Calculated properties

monoclinic Ba2CdNpO6 in P21/c, monoclinic by r²SCAN -> atomic volume 16 Å³/atom
double perovskite Cs2NaYbCl6 by HSE -> atomic volume 31 Å³/atom
trigonal Cd6SeTe5 in P3m1, trigonal by r²SCAN -> atomic volume 34 Å³/atom
cubic perovskite KTaO3, +2% biaxial strain in the (110) plane by HSE -> atomic volume 13 Å³/atom [expt.: unstrained KTaO3 (Pm-3m): volume = 12.69 Å³/atom (298 K, diffraction)]
orthorhombic C2Cl2FNS in P212121, orthorhombic, +3.6% biaxial strain in the (001) plane by r²SCAN+rVV10 -> atomic volume 20 Å³/atom [expt.: unstrained C2Cl2FNS (P212121): volume = 20.56 Å³/atom (193 K, diffraction)]
delafossite CuAlO2 in R-3m, rhombohedral, +1% uniaxial strain along [1-100] by PET-OMAD-S+D3(BJ) (machine-learned potential) -> atomic volume 10 Å³/atom [expt.: unstrained CuAlO2 (R-3m): volume = 10.04 Å³/atom (diffraction)]
tetragonal RhCo4Ga5 in P4/mmm, tetragonal, +0.5% uniaxial strain along [001] by GGA-PBEsol -> atomic volume 12 Å³/atom
monoclinic Rb3Ce2PuS6 in C2/m, monoclinic by r²SCAN+rVV10 -> atomic volume 29 Å³/atom
tetragonal LiCeCuTe4 in P4/nmm, tetragonal by r²SCAN+rVV10 -> atomic volume 27 Å³/atom
β-MoB in Cmcm, orthorhombic, +0.5% biaxial strain in the (100) plane by GGA-PBEsol -> atomic volume 10 Å³/atom [expt.: unstrained MoB (I41/amd): volume = 10.23 Å³/atom (diffraction)]
Ga3Sn5F19 in I4cm by r²SCAN -> atomic volume 15 Å³/atom
Cu2AuSn in R3m, at 2.5 GPa by GGA-PBEsol -> atomic volume 15 Å³/atom